crystal; space group; system; theory; remark; result; observed
trigonal Sn3SrBa2O9; P-3m1, no. 164; -; DFT (PBE); doubtful; reciprocal of the direction-averaged inverse hole effective mass 1.007 m0; -
rhombohedral ZnCaC2O6; R-3, no. 148; -; DFT (PBEsol); -; "reciprocal of the direction-averaged inverse hole effective mass 2.180 m0; arithmetic mean of the Voigt and Reuss shear moduli 40.35 GPa; Young's modulus (Voigt–Reuss–Hill average) 107.0 GPa; maximum phonon frequency at Γ (simulation cell) 1412 cm-1; E_mix (ref. CaCO3 and ZnCO3, both R-3c) 0.967 meV atom⁻¹; Voigt-Reuss-Hill Poisson ratio ν_VRH 0.326"; -
rhombohedral Zn2STe; R3m, no. 160; -1.5% uniaxial strain along [0001]; GLLB-SC; -; reciprocal of the direction-averaged inverse hole effective mass 0.256 m0; -
cubic BiK3; Fm-3m, no. 225; at 1.5 GPa; GLLB-SC; -; reciprocal of the direction-averaged inverse hole effective mass 0.663 m0; -
monoclinic AlGaInN3; P2_1, no. 4; -; PBE+D3; -; reciprocal of the direction-averaged inverse hole effective mass 0.467 m0; -
tetragonal GaYN2; P-4m2, no. 115; -; DFT (PBE); -; reciprocal of the direction-averaged inverse hole effective mass 1.448 m0; -
cubic BaCl2; Fm-3m; -; DFT (PBEsol); -; reciprocal of the direction-averaged inverse hole effective mass 1.126 m0; -
cubic B4SbP3; P-43m, no. 215; -; PBEsol+D3(BJ); -; reciprocal of the direction-averaged inverse hole effective mass 0.300 m0; -
LiI; Fm-3m; -; DFT (PBEsol); -; "reciprocal of the direction-averaged inverse hole effective mass 0.763 m0; arithmetic mean of the Voigt and Reuss shear moduli 15.00 GPa; Young's modulus (Voigt–Reuss–Hill average) 36.86 GPa; elastic constant C11 42.59 GPa; elastic constant C12 12.61 GPa; elastic constant C44 15.01 GPa"; shear modulus = 10.89 GPa (rock salt, single crystal, 295 K, Hill average of single-crystal constants, ultrasonic pulse), Young's modulus = 27.45 GPa (NaCl structure, polycrystal, 298 K, Voigt-Reuss-Hill average of single-crystal constants, from single-crystal elastic constants), C11 = 28.5 GPa (300 K), C12 = 14 GPa (300 K), C44 = 14.15 GPa (295 K, adiabatic constant)
tetragonal ZnSr2N2; I4/mmm, no. 139; on the lattice of Ca2ZnN2; DFT (PBE); -; reciprocal of the direction-averaged inverse hole effective mass 0.613 m0; -
orthorhombic Mg2K2SbP; Imma, no. 74; -; DFT-LDA; doubtful; reciprocal of the direction-averaged inverse hole effective mass 0.602 m0; -
cubic HgMg3Se4; P-43m, no. 215; -; rev-vdW-DF2; -; reciprocal of the direction-averaged inverse hole effective mass 0.316 m0; -